Computed values

rVV10 run on C6H18Br2N2Pd [C2/m] (remark: doubtful) finished: hole mass (harmonic mean over directions) = 3.534 m_e
r2SCAN run on Sr2Ti6O11N2 [Cm] finished: highest polar longitudinal frequency = 1039 cm-1
r2SCAN run on La4Pd2Ga5 [P2/m] finished: calculated band gap = 0.0 eV
r2SCAN run on Rb2CaBe2S4 [C2/m] finished: distance to the next valence band = 0.25 eV
r2SCAN+U run on CsNiO2 [C2/m] finished: density = 4.24 g/cm³, energy above competing phases = 5 meV/atom
r2SCAN run on ErFe3Ge2 [P6/mmm] finished: mean energy of a set of vacancies = 1.97 eV
OFR2 run on IrSb2 [Fm-3m] finished: density of states within about 0.2 eV of the Fermi level = 0.467 states/eV per atom, mean Fermi velocity = 7.117 10⁵ m/s
r2SCAN+rVV10 run on La4SiAsTe2 [P2/m] finished: elastic constant (C11) = 109 GPa, elastic constant (C12) = 32.5 GPa, elastic constant (C13) = 46.2 GPa, elastic constant (C22) = 108 GPa, elastic constant (C23) = 46.1 GPa, elastic constant (C33) = 93.3 GPa
r2SCAN+rVV10 with HSE06 band edges run on BaB2Se4 [Cccm], fluorine on the selenium site, crystallographic site 8l, frac. coords. 0.25 0.89 0, growth regime where the defect forms most easily finished: formation energy with Fermi level at valence band top (charge +1) = 0.53 eV, formation energy with Fermi level at valence band top (charge -1) = 4.83 eV
r2SCAN run on CaOsSi [P4/nmm] finished: field gradient Vzz (Ca) = -1.87 ×10²¹ V/m², field gradient's asymmetry (Ca) = 0.00, quadrupole coupling size (Ca) = 1.85 MHz, highest NQR line (Ca) = 0.396 MHz, field gradient Vzz (Si) = 1.13 ×10²¹ V/m², field gradient's asymmetry (Si) = 0.00
r2SCAN+SOC run on Na5PaS5 [C2/m] finished: valence spin splitting = 0.00 meV, valence spin splitting coefficient α = 0.00 eV Å, conduction spin splitting = 0.00 meV, conduction spin splitting coefficient α = 0.00 eV Å
r2SCAN run on Ba3Sc4O9 [R-3], at a temperature of 300 K finished: median free path (heat carriers) = 3.6 nm, median speed (heat carriers) = 2.4 km/s, median lifetime (heat carriers) = 2.7 ps
r2SCAN+SOC run on molybdenum trioxide (MoO3) [P63], (10-10) plane strained biaxially by -1.2% finished: volume = 12 Å³ per atom [experiment: unstrained MoO3 (Pnma): volume 12.69 Å³/atom (diffraction)]
r2SCAN run on V2CuAl [P21/m] finished: elastic constant (C44) = 126 GPa, elastic constant (C66) = 102 GPa
r2SCAN+rVV10 shifted to the HSE06 gap run on AgPSe4 [P-1] finished: refractive index at 589 nm (at 34° from c) = 2.87, refractive index at 589 nm (at 22° from b) = 2.73, refractive index at 589 nm (at 54° from a) = 3.42
r2SCAN run on YSc5As6 [C2/m] finished: plasma frequency = 2.46 eV, rms Fermi velocity = 6.97 ×10⁵ m/s, resistivity times mean free path = 57.7 ×10⁻¹⁶ Ω m², lowest plasma frequency = 2.45 eV, highest plasma frequency = 2.48 eV, resistivity times mean free path along best axis = 56.7 ×10⁻¹⁶ Ω m²
HSE06+SOC run on Ag2HgSnSeS3 [Cm], holes finished: Seebeck coefficient at 300 K (doping 1e+18 per cm³) = 489 μV/K, Seebeck coefficient at 300 K (doping 1e+19 per cm³) = 295 μV/K, Seebeck coefficient at 300 K (doping 1e+20 per cm³) = 137 μV/K, Seebeck coefficient at 300 K (doping 1e+21 per cm³) = 75 μV/K
PET-OMat-S (machine-learned potential) run on sodium gallate (NaGaO2) [I-42d], (100) plane strained biaxially by -3% finished: volume = 13 Å³ per atom [experiment: unstrained NaGaO2 (Pna21): volume 13.12 Å³/atom (diffraction)]
r2SCAN+SOC run on potassium tetrafluoroaurate (KAuF4) [I4/mcm], holes (remark: The holes are so heavy that they may hop rather than move in bands, which the calculation assumes) finished: Seebeck coefficient at 900 K (doping 1e+18 per cm³) = 849 μV/K, Seebeck coefficient at 900 K (doping 1e+19 per cm³) = 651 μV/K, Seebeck coefficient at 900 K (doping 1e+20 per cm³) = 452 μV/K, Seebeck coefficient at 900 K (doping 1e+21 per cm³) = 250 μV/K
r2SCAN run on CaMgSe2 [R-3m] finished: mean electron mass = 0.43 electron masses
PBEsol run on BeW6O12 [R3] finished: bulk modulus = 147 GPa
r2SCAN with HSE06 band edges run on Ca2GeO4 [Pnma], Sb on Ge's site finished: transition level above valence band (+1/0) = 3.41 eV, transition level below conduction band (+1/0) = 2.06 eV, transition level above valence band (0/-1) = 3.91 eV, transition level below conduction band (0/-1) = 1.55 eV
r2SCAN run on Sr2BN2F [Pnma], at a temperature of 300 K finished: frequency below which heat is carried in 100 nm grains (50%) = 65 cm-1, frequency below which heat is carried in 100 nm grains (90%) = 148 cm-1
r2SCAN run on silver metasilicate (Ag2SiO3) [Cmc21] finished: density = 6.02 g/cm³, energy above competing phases = 48 meV/atom [experiment: Ag2SiO3 (orthorhombic, P212121): density 6070 kg/m³]
r2SCAN run on Ta2W4Mo [R-3m] finished: unscreened plasma energy of free electrons = 6.17 eV, least unscreened plasma energy over polarisations = 5.56 eV, plasmonic quality −ε1/ε2 at 633 nm = 0.04, sunlight absorbed by an opaque piece = 37 %, daylight through a 10 nm film = 18 %, width of hyperbolic range = 0.00 eV
HSE06+D3(BJ) run on ZrS3 [Cmcm], at 4.5 GPa finished: calculated band gap = 1.6 eV [experiment: ZrS3 (ZrSe3 type, P21/m) at ambient pressure: optical gap 2.08 eV (single crystal, indirect exciton gap, E perpendicular to b, optical absorption)]
SevenNet-0 (machine-learned potential) run on U2SbAsSe2 [P-4m2], m/n superlattice, m = 1, n = 1 finished: elastic Debye temperature = 205.5 K
r2SCAN run on CsTlPuO4 [Imma] finished: mean electron mass = 4.20 electron masses
HSE06 run on Ca2GeSiN4 [I-4], antisite calcium on the germanium sublattice finished: transition level above valence band (+4/+3) = 0.37 eV, transition level below conduction band (+4/+3) = 4.64 eV, transition level above valence band (+3/+1) = 0.71 eV, transition level below conduction band (+3/+1) = 4.30 eV, transition level above valence band (+1/0) = 0.99 eV, transition level below conduction band (+1/0) = 4.02 eV
DD-RSH-CAM run on ZnSn2O5 [Cmcm], antimony on the tin site finished: transition level above valence band (+1/0) = 4.27 eV, transition level below conduction band (+1/0) = 0.02 eV
r2SCAN run on V4NiGa [Cmmm] finished: states at the Fermi level per eV per atom of its element (V 3d) = 0.66, states at the Fermi level per eV per atom of its element (Ni 3d) = 0.39, states at the Fermi level per eV per atom of its element (Ga 4s) = 0.035, states at the Fermi level per eV per atom of its element (Ga 4p) = 0.20
r2SCAN+rVV10 run on TaN(10-10) (P-6m2) covered by LuPd(110) (Pm-3m) finished: work of separation = 2.56 J/m², shortest distance across = 2.18 Å, contact potential = -1.96 eV